Calculations on In3GaAl2O9 (Cm) with r2SCAN yield a ρ of 6.12 g/cc and a cohesive energy of 5.20 eV atom⁻¹.

With PBEsol, we obtain for Al₃AsN₂ (I4̄m2) a volume of 13.7 Å³/atom.

Calculations on a (100) thin film of AlGaO₃ (around 12 Å in thickness, indices relative to the ordered structure's axes) with HSE06@PBE yield a theoretical minimum direct band gap of 4.738 eV.

With PET-OMAD-S (machine-learned potential), we obtain for zircon-type lutetium vanadate (pressure: 6 GPa) (remark: without LO-TO splitting) a highest Γ-point phonon frequency of 897 cm^-1. As measured, LuVO4 (I41/amd) at ambient pressure has a highest zone-centre phonon of 900 cm⁻¹ (single crystal, polarized micro-Raman spectroscopy).

Calculations on lithium niobite (Cm) (treated as non-magnetic) with r2SCAN yield a ΔHf of -2.44 eV atom⁻¹.

Calculations on YCo2Si2 (I4/mmm) with r2SCAN yield a ρ of 6.05 g/cc, an energy relative to competing phases of -95 meV per atom, a cohesive energy of 5.34 eV atom⁻¹ and a total DOS at the Fermi energy of 0.42 per eV per atom.

Calculations on F₇Fe₂ (Imma) with PBE yield a ρ of 2.82 g/cc, an energy relative to competing phases of 13 meV per atom and a cohesive energy of 4.03 eV atom⁻¹.

With r2SCAN, we obtain for Pt₃Ru (Pm3̄m) a ΔHf of 0.03 eV atom⁻¹.

With HSEsol, we obtain for BeCdSeTe (P3m1) a theoretical energy gap of 1.15 eV.

Calculations on SrTe₄Zn₃ (I4̄2m) with HSE06 yield a theoretical smallest direct gap of 1.83 eV, a ρ of 4.86 g/cc and an energy relative to competing phases of 155 meV per atom.

Calculations on Ga₆Sr₅Zn₄ (P3̄m1) with r2SCAN yield a ρ of 4.96 g/cc, an energy relative to competing phases of 16 meV per atom, a cohesive energy of 2.57 eV atom⁻¹ and a total DOS at the Fermi energy of 0.47 per eV per atom.

With r2SCAN+rVV10, we obtain for CoI₃O₉ (R3̄) a ρ of 4.84 g/cc, an energy relative to competing phases of 154 meV per atom and a cohesive energy of 3.06 eV atom⁻¹.

With PBE, we obtain for barium magnesium carbonate (R3̄c) a ρ of 3.68 g/cc, an energy relative to competing phases of 2 meV per atom and a cohesive energy of 5.94 eV atom⁻¹. Experiment gives BaMg(CO3)2 (norsethite, R32) a density of 3.837 g/cm³.

Calculations on GeO₂Pt (R3̄m) with r2SCAN yield a volume of 12.3 Å³/atom.

With PBEsol, we obtain for double perovskite barium magnesium tungstate (Fm3̄m) a cell length a of 8.072 Å, a ρ of 7.311 g/cc and a mean nearest-neighbor separation of 2.135 Å. Experimentally, it has a = 8.101 Å (single crystal, 100 K, single-crystal X-ray diffraction).

With PBEsol, we obtain for AlAu₂Cu (I4̄m2) a stiffness matrix element C33 of 219.1 GPa, a stiffness matrix element C44 of 44.91 GPa, a direction-averaged Drude plasma frequency of 6.491 eV, a Drude ħω_p (ab-plane component) of 6.973 eV, a ħω_p,c of 5.398 eV and a directionally averaged resistivity–mean free path product of 12.07 10⁻¹⁶ Ω m².